DFT-r2SCAN gives tetragonal RhBi3Ag20F32 (I-42m, No. 121) a B0 of 83 GPa.
CAM-B3LYP+SOC gives hexagonal LuNaTe2 (P63/mmc, No. 194) a B0 of 32 GPa.
SOGGA11 gives tetragonal Al6P5As (P-4m2, No. 115) a B0 of 87 GPa.
DFT-r2SCAN gives orthorhombic MgSr2Ge3 (Pnma, No. 62) a B0 of 40 GPa.
revTPSS gives Al2SiO4(OH)2 (Pnma) a B0 of 155 GPa.
DFT-r2SCAN gives Zr5Al3N (P63/mcm) a B0 of 120 GPa.
DFT-r2SCAN predicts that triclinic Cr10BaS16 (P-1, No. 2) has a B0 of 61 GPa.
r2SCAN+rVV10 predicts that tetragonal BiOCl (P4/nmm, No. 129) has a B0 of 61 GPa. When BiOCl (P4/nmm) is measured, the bulk modulus is 54 GPa (nanostructure, high-pressure X-ray diffraction).
DFT-r2SCAN gives orthorhombic Al3Nd2Si (Pmm2, No. 25) a B0 of 76 GPa.
r2SCAN+U predicts that orthorhombic Ta2CrO5N (Pmn21, No. 31) has a B0 of 239 GPa.
SevenNet-l3i5 (machine-learned potential) predicts that orthorhombic Cu2Ca2SbAs (Imma, No. 74) has a B0 of 45 GPa.
r2SCAN+rVV10 predicts that orthorhombic TaAsSe (Immm, No. 71) has a B0 of 128 GPa.
PET-OMat-S (machine-learned potential) predicts that B4Al3Sb4As3 (Imm2) has a B0 of 77 GPa.
MACE-MPA-0 (machine-learned potential) predicts that tetragonal Ni2PdRhGe2 (P4mm, No. 99) has a B0 of 165 GPa.
DFT-r2SCAN gives tetragonal Mo3Hf2Si4 (P41212, No. 92) a B0 of 206 GPa.
DFT-r2SCAN gives TiV2Al3 (Cmmm) a B0 of 116 GPa.